{"formula": "Ge1 Pu1 Rb1 Se4", "sg": "P-1, triclinic", "xc": "r2SCAN+rVV10", "opposite-spin valence band edge below the VBM [eV]": 0.52, "onset of opposite-spin states above the bottom of the conduction band [eV]": 0.74}
{"formula": "wolframite-type MnReO4", "sg": "P2/c, monoclinic", "xc": "r2SCAN+U", "effective hole mass parallel to b [mₑ]": 1.8, "hole effective mass mh* at 17° to the [10−1] axis [mₑ]": 2.0, "hole effective mass mh* at 21° to the [101] axis [mₑ]": 6.6}
{"formula": "Al1 Ga3 N3 P1", "sg": "Pm, monoclinic", "xc": "MGGAC", "electron band mass [mₑ]": 0.23}
{"formula": "SrHI (strontium hydride iodide)", "sg": "P4/nmm, tetragonal", "xc": "GW (G0W0@r2SCAN)", "calculated smallest valence-to-conduction band separation at the same k-point [eV]": 5.41, "QP renormalization factor Z_VBM": 0.80, "quasiparticle weight at the conduction band minimum": 0.83, "bandgap calculated with spin–orbit coupling (SOC) [eV]": 5.09, "calculated minimum direct band gap with spin-orbit coupling [eV]": 5.27}
{"formula": "Mg1 Pt2 Sr1 Zr1", "sg": "I-4m2, tetragonal", "xc": "DFT (r2SCAN)", "CIELAB lightness L*": 70, "CIE a*": 6, "CIELAB b*": 4, "C*ab": 7}
{"formula": "GaSn2Ge", "sg": "I-42d", "xc": "DFT (r2SCAN)", "remark": "metallic, and in good metals electrons carry most of the heat", "K/G": 4.04, "longitudinal sound velocity vL [km/s]": 3.44, "transverse acoustic velocity [km/s]": 1.48, "Debye-averaged speed of sound [km/s]": 1.68, "θ_Debye [K]": 163, "minimum lattice thermal conductivity κ_min [W/m·K]": 0.38}
{"formula": "Y2Ag3ScTe6", "sg": "C2/m", "xc": "r2SCAN+rVV10", "K/G": 4.42, "longitudinal sound velocity vL [km/s]": 3.21, "transverse acoustic velocity [km/s]": 1.34, "Debye-averaged speed of sound [km/s]": 1.51, "θ_Debye [K]": 148, "minimum lattice thermal conductivity κ_min [W/m·K]": 0.36}
{"formula": "AcScTeO6", "sg": "P312", "case": "-1% uniaxial strain along [0001]", "xc": "DFT (PBEsol)", "V/N [Å3/atom]": 14.5}
{"formula": "Cd1 S3 Se2 Sn4", "sg": "I4mm, tetragonal", "xc": "DFT (r2SCAN)", "remark": "without LO-TO splitting", "ω_max(Γ) [cm^-1]": 244}
{"formula": "F3 Gd2 N1", "sg": "Ibam, orthorhombic", "xc": "DFT (r2SCAN)", "E_f [eV/atom]": -3.47}
{"formula": "Al1 Mo1 O7 V1", "sg": "Pnma, orthorhombic", "xc": "DFT (r2SCAN)", "εs": 9.1}
{"formula": "Mn3 Si1 Zr2", "sg": "P6_3/mmc, hexagonal", "xc": "DFT (r2SCAN)", "zz component of the Zr electric-field-gradient tensor in its principal axis system [×10²¹ V/m²]": -4.01, "zirconium electric field gradient (EFG) asymmetry parameter": 0.35, "absolute value of the nuclear quadrupole coupling constant of zirconium [MHz]": 17.1, "highest pure quadrupole resonance frequency of zirconium [MHz]": 5.00, "zz component of the Mn electric-field-gradient tensor in its principal axis system [×10²¹ V/m²]": -3.03, "manganese electric field gradient (EFG) asymmetry parameter": 0.21}
{"formula": "WCr2Pt8", "sg": "Immm", "xc": "DFT (r2SCAN)", "shortest Cr–Pt distance [Å]": 2.62, "shortest W–Pt distance [Å]": 2.71}
{"formula": "La3MgPt2AuIn2", "sg": "Amm2", "xc": "DFT (r2SCAN)", "elastic shear modulus [GPa]": 29.4, "E [GPa]": 78.8, "Poisson's ratio σ": 0.34, "density ρ [g/cm3]": 9.55, "bulk modulus (K) [GPa]": 81.3, "universal anisotropy": 0.66}
{"formula": "beta-thorium disilicide", "xc": "r2SCAN+rVV10", "V/N [Å3/atom]": 20.3, "observed": "volume 20.38 Å³/atom (diffraction)"}
{"formula": "Ag2 Hg1 S1 Sn1 Te3", "sg": "Cm, monoclinic", "xc": "HSE06+SOC", "undoped Seebeck coefficient at room temperature in the density-of-states scattering model [μV K⁻¹]": -726, "undoped Seebeck coefficient at 600 K in the density-of-states scattering model [μV K⁻¹]": -380, "undoped Seebeck coefficient at 900 K in the density-of-states scattering model [μV K⁻¹]": -253}
{"formula": "ordered Tl2Te0.5Se0.5", "sg": "P2_1/m, monoclinic", "xc": "r2SCAN+rVV10 shifted to the HSE06 gap", "calculated E_onset − Eg [eV]": 0.50, "direct absorption edge (α = 10 μm⁻¹) [eV]": 1.50, "direct absorption coefficient at 589 nm [per μm]": 42, "theoretical maximum power conversion efficiency of a 0.5 μm thick solar cell from direct absorption [%]": 14.8}
{"formula": "Cl1 H1 S1 Sr1", "sg": "P6_3mc, hexagonal", "xc": "DFT (PBEsol)", "εs": 5.5}
{"formula": "Ca1 P1 Pd1", "sg": "Pmc2_1, orthorhombic", "xc": "WC", "remark": "doubtful: it includes the strain energy of another functional's geometry", "E_f [eV/atom]": -1.08}
{"formula": "Ag2 Al1 Au1", "sg": "C2/m, monoclinic", "xc": "DFT (r2SCAN)", "absorption cross section per unit volume of a small sphere in water from 400 to 700 nm [μm²/μm³]": 20, "absorption cross section per unit volume of a small sphere in water from 700 to 1350 nm [μm²/μm³]": 2.9}
{"formula": "Er1 Mo4 Na5 O16", "sg": "I4_1/a, tetragonal", "xc": "DFT (r2SCAN)", "electron band mass [mₑ]": 4.30}
{"formula": "Ba2 Bi1 In1 Se5", "sg": "Cmc2_1, orthorhombic", "xc": "r2SCAN and r2SCAN+rVV10", "highest linear electro-optical (Pockels) coefficient [pm/V]": 2.92, "maximum electro-optic figure of merit n³r [pm/V]": 60.6, "largest electro-optic n³r normalised to the permittivity along the field [pm/V]": 1.78}
{"formula": "Cd2 In1 Li1 S4", "sg": "I-42m, tetragonal", "xc": "DFT (r2SCAN)", "ΔE_hull [meV/atom]": 2, "atomisation energy per atom [eV/atom]": 3.21, "density ρ [g/cm3]": 4.09}
{"formula": "Fe4 Rh1 Zr1", "sg": "F-43m, cubic", "xc": "DFT (r2SCAN)", "reflectance at 450 nm [%]": 53, "reflectance at 550 nm [%]": 60, "reflectance at 633 nm [%]": 64, "reflectance at 650 nm [%]": 64}
{"formula": "La1 N1 O1 Sr1", "sg": "Pmma, orthorhombic", "xc": "DFT (r2SCAN)", "absolute value of the nuclear quadrupole coupling constant of lanthanum [MHz]": 57.5, "highest pure quadrupole resonance frequency of lanthanum [MHz]": 11.8, "zz component of the O electric-field-gradient tensor in its principal axis system [×10²¹ V/m²]": -0.53, "oxygen electric field gradient (EFG) asymmetry parameter": 0.74, "absolute value of the nuclear quadrupole coupling constant of oxygen [MHz]": 0.329, "highest pure quadrupole resonance frequency of oxygen [MHz]": 0.091}
{"formula": "α-BaZn2As2", "sg": "Pnma", "case": "As vacancy, site 4c at 0.35 0.25 0.04", "xc": "r2SCAN with HSE06 band edges", "remark": "further charges may be stable", "zero-phonon energy for hole capture at a centre of charge -2 [eV]": 0.62, "Franck-Condon shift dFC for capture of a hole by a center of charge -2 [eV]": 0.25, "average phonon energy for hole capture in charge state -2 [meV]": 15, "S (Huang–Rhys, lower bound) for h⁺ capture at q = -2": 17.0, "classical barrier for nonradiative hole capture in charge state -2 [eV]": 0.14, "emission maximum assuming radiative hole capture by a center of charge -2 [eV]": 0.37}
{"formula": "LiBC (lithium borocarbide)", "sg": "P6_3/mmc, hexagonal", "xc": "hybrid DFT (HSE06)", "E_f [eV/atom]": -0.41}
{"formula": "As4 Ba4 In1 Tl3", "sg": "Cm, monoclinic", "xc": "DFT (PBEsol)", "E_f [eV/atom]": -0.74}
{"formula": "BaSnF6 (barium hexafluorostannate)", "sg": "R-3, rhombohedral", "case": "interstitial fluorine (F_i)", "xc": "r2SCAN with HSE06 band edges", "no. of unpaired e⁻ (charge +1)": 0.00, "no. of unpaired e⁻ (charge 0)": 1, "no. of unpaired e⁻ (charge -1)": 0.00}
{"formula": "Ge3 Mg1 Sr2 Zn4", "sg": "P-4m2, tetragonal", "xc": "DFT (r2SCAN)", "average atomic basin volume of strontium from Bader analysis [Å^3]": 19.1, "average atomic basin volume of magnesium from Bader analysis [Å^3]": 7.7, "average atomic basin volume of zinc from Bader analysis [Å^3]": 20.1, "average atomic basin volume of germanium from Bader analysis [Å^3]": 26.5}
{"formula": "Mn1 S5 Sr2 Zr1", "sg": "Cmc2_1, orthorhombic", "xc": "DFT (r2SCAN)", "magnetization M [Bohr magnetons per atom]": 0.00}
{"formula": "N2 Sr1 Zn2", "sg": "C2/m, monoclinic", "xc": "hybrid DFT (HSE06)", "calculated smallest valence-to-conduction band separation at the same k-point [eV]": 1.64, "bandgap calculated with spin–orbit coupling (SOC) [eV]": 1.64, "observed": "N2 Sr1 Zn2 (P-3m1): band gap 1.6 eV (powder)"}